With r²SCAN, we obtain for CaNi4Sn2 [I4/mcm] a V/N of 16.3 A^3/atom.

Calculations on LaO₅RuSi [#15] with r2SCAN+rVV10 yield a V/N of 12.1 A^3/atom.

With r²SCAN, we obtain for Hg₃SeTe₂ [#119] a V/N of 33.5 A^3/atom.

With HSE06+D3(BJ), we obtain for ordered Sn₀.₇₅Ge₀.₂₅S₀.₅Se₁.₅ [#156] a V/N of 23.1 A^3/atom.

Calculations on ordered Ga₀.₅In₀.₅Se [#160] with r²SCAN yield a V/N of 25.0 A^3/atom.

Calculations on BiO₆SbSn [#163] with r²SCAN yield a V/N of 13.7 A^3/atom.

Calculations on K2UO2Br4 [C2/m] with r2SCAN+rVV10 yield a V/N of 28.0 A^3/atom.

Calculations on MgBr2 [R-3m] with r2SCAN+rVV10 yield a V/N of 26.4 A^3/atom.

With PBEsol, we obtain for La7Ni16 [I-42m] a V/N of 16.0 A^3/atom. In experiments on it, the volume is 17.06 Å³/atom (diffraction).

Calculations on Fe2(TeO3)3 [Pnma] with r²SCAN yield a V/N of 13.2 A^3/atom.

With vdW-DF2, we obtain for Cu₂GeSe₃ [#157] a V/N of 25.3 A^3/atom. As measured, Cu2GeSe3 (Cc) has a volume of 21.48 Å³/atom (293 K, diffraction).

With r²SCAN, we obtain for F₅LuRa [#15] a V/N of 15.3 A^3/atom.